Sr3Pt4Ge2 (space group C2/m) / r2SCAN meta-GGA / bulk elastic modulus: 70 GPa
TaNbB2 (space group Pmn21) / r2SCAN meta-GGA / bulk elastic modulus: 287 GPa
MoMn5C3 (space group Cm) / DFT (PBEsol) / bulk elastic modulus: 249 GPa
SrZr4Se8 (space group R-3m) / r2SCAN+rVV10 / bulk elastic modulus: 39 GPa
Ca2AlGe (space group Amm2) / r2SCAN meta-GGA / bulk elastic modulus: 45 GPa
AuSc6Se5 (space group C2/m) / r2SCAN meta-GGA / bulk elastic modulus: 79 GPa
paraelectric CsH2PO4 / r2SCAN+rVV10, Reuss's bound, as under hydrostatic pressure / bulk elastic modulus: 25 GPa
Ni2HfSb (space group P63/mmc) / r2SCAN meta-GGA / bulk elastic modulus: 165 GPa
MgW4O12 (space group P1) / r2SCAN+U / bulk elastic modulus: 108 GPa
Ca2MnAs2 (space group Cmc21) / r2SCAN meta-GGA / bulk elastic modulus: 51 GPa
YCoSn (space group Pnma) / r2SCAN meta-GGA / bulk elastic modulus: 78 GPa
Zn2As2O7 (space group C2/m) / r2SCAN meta-GGA / bulk elastic modulus: 122 GPa
Fe3Sb (space group Fm-3m) / r2SCAN meta-GGA / bulk elastic modulus: 133 GPa
Cu3GeS4 (space group I-42m) / r2SCAN+rVV10 / bulk elastic modulus: 91 GPa
C12H8O14Sr2 (space group P-1) / r2SCAN+rVV10 / bulk elastic modulus: 34 GPa
La3YBi4 (space group Cmmm) / MACE-MPA-0 (machine-learned potential) / bulk elastic modulus: 48 GPa
Ti2Sn3 (space group Cmce) / r2SCAN meta-GGA / bulk elastic modulus: 95 GPa
Ti2AlC MAX phase (space group P63/mmc) / optB88-vdW / bulk elastic modulus: 138 GPa; vs experiment: bulk modulus 144 GPa (MAX phase)
Ta3GeC2 (space group P63/mmc) / r2SCAN meta-GGA / bulk elastic modulus: 251 GPa
LiBeSb (space group P63mc) / r2SCAN meta-GGA / bulk elastic modulus: 58 GPa
InGe2 (space group C2/m) / DFT (PBEsol) / bulk elastic modulus: 57 GPa
CaInGeH (space group P3m1) / SevenNet-l3i5 (machine-learned potential) (remark: doubtful: it relaxed to a cell whose proportions differ from the given one's by over 8%) / bulk elastic modulus: 42 GPa
TmRu2 (space group P63/mmc) / r2SCAN meta-GGA / bulk elastic modulus: 187 GPa
Ag9InGa2 (space group P4/mmm) / r2SCAN meta-GGA / bulk elastic modulus: 95 GPa
TiAs2O7 (space group C2/c) / r2SCAN meta-GGA / bulk elastic modulus: 92 GPa
Cd3MnO4 (space group I4/mmm) / r2SCAN+U / bulk elastic modulus: 152 GPa
CsIn4Bi3 (space group R-3c) / r2SCAN+rVV10 / bulk elastic modulus: 31 GPa
Zr4CN (space group Cmmm) / PET-OMAD-S (machine-learned potential) / bulk elastic modulus: 161 GPa
MnGe (space group P213) / r2SCAN meta-GGA / bulk elastic modulus: 78 GPa; vs experiment: bulk modulus 106 GPa (cubic B20, powder, neutron diffraction under pressure)
Hf2CAs (space group P63/mmc) / r2SCAN meta-GGA / bulk elastic modulus: 181 GPa
Au4Cu3Li (space group I4/mmm) / HSE06 hybrid DFT / bulk elastic modulus: 119 GPa
CrRh2 (space group P63/mmc) / DFT (PBEsol) / bulk elastic modulus: 281 GPa